Cs2Cu2ZrTe4 (space group No. 21) by MACE-MPA-0 (machine-learned potential) => cell volume per atom 35.9 Å³ per atom
ScRh5 (space group No. 65) by r²SCAN => cell volume per atom 14.5 Å³ per atom
PtSi (space group No. 12) by vdW-DF-cx => cell volume per atom 16.3 Å³ per atom; vs expt.: PtSi (Pnma): volume 14.95 Å³/atom (diffraction)
RbCl (space group No. 194) by r²SCAN => cell volume per atom 36.0 Å³ per atom; vs expt.: RbCl (Fm-3m): volume 35.63 Å³/atom (diffraction)